Simulation summary

- CaYRhPt in P4mm: r²SCAN reflectivity (450 nm) 45 %, reflectivity (550 nm) 62 %, reflectivity (633 nm) 68 %, reflectivity (650 nm) 69 %
- Ag4AuSn in C2, -2.4% [001] uniaxial strain: PET-MAD-S 1.6 (machine-learned potential) lowest Γ-point phonon frequency excluding acoustic modes (imaginary reported as negative) 58.24 cm^-1
- ordered Cd0.75Zn0.25S0.75Te0.25 in R3m: vdW-DF cell volume per atom 27.7 Å³/atom
- AsSeBr in P3m1: HSE06+D3 calculated electronic band gap 1.61 eV
- K3Ac3US8 in R-3m: r2SCAN+rVV10 effective mass of electrons in the (001) plane 21 m_0
- Ti5Ge3 on InGaAs2(001): r²SCAN interface energy per unit area 0.23 J/m2
- Ruddlesden-Popper SrLa2Al2O7: r²SCAN G-modulus 97 GPa, Young modulus 247 GPa; vs experiment: shear modulus 100 GPa (polycrystal, 88.1% dense, ultrasonic)
- ordered Ga0.8Al0.2P0.2As0.8 in R3m: r²SCAN cell volume per atom 22.3 Å³/atom
- Pr4Pt3Te in P63/mmc: r2SCAN+rVV10 ρ_calc 9.45 g/cm3, decomposition energy (negative if stable) 78 meV per atom, DOS(EF) 0.26 per eV per atom
- NiMnCr2O6 in R3, T/K = 300: r2SCAN+U lattice component of thermal conductivity (κl) 29 W m-1 K-1, κL (isotopically pure) 30 W m-1 K-1, lattice thermal conductivity of a polycrystal with 100 nm grains 13 W m-1 K-1, thermal diffusivity α (lattice only) 9.4 mm²/s, CV 3.08 MJ/(m³ K), heat-capacity-weighted mean anharmonic linewidth relative to frequency (%) 0.61
- TaTiB4 in Pmmm, (1,1) superlattice: HSE (remark: doubtful: it includes the strain energy of another functional's geometry) E_form -0.97 eV per atom
- amorphous Ti60Zr28Mg12 oxide: r²SCAN (remark: a learned potential made the glass) dielectric constant κ (static) 24.861
- BaMg2N2 in P-3m1: HSE E_form -0.59 eV per atom
- Be12Sb4O21 in Cmc21: r²SCAN net magnetization 0.00 μ_B/atom
- CaInF5 in C2/c, Ca antisite on the In site: r2SCAN with HSE06 band edges (remark: further charges may be stable) ZPL energy for electron capture by the 0 charge state 4.07 eV, dFC (electron capture, initial charge state 0) 2.13 eV, mean phonon energy ħω for electron capture at q = 0 35 meV, lower limit on the Huang–Rhys factor for electron capture by a center of charge 0 60.3, classical NMP barrier (e⁻ capture, initial charge state 0) 0.44 eV, vertical emission energy for radiative electron capture by the 0 state 1.94 eV
- AgZnF4 in P21/c: r²SCAN G-modulus 23.6 GPa, Young modulus 65.0 GPa, ν 0.37, ρ_calc 5.36 g/cm3, incompressibility K 81.8 GPa, AU 3.5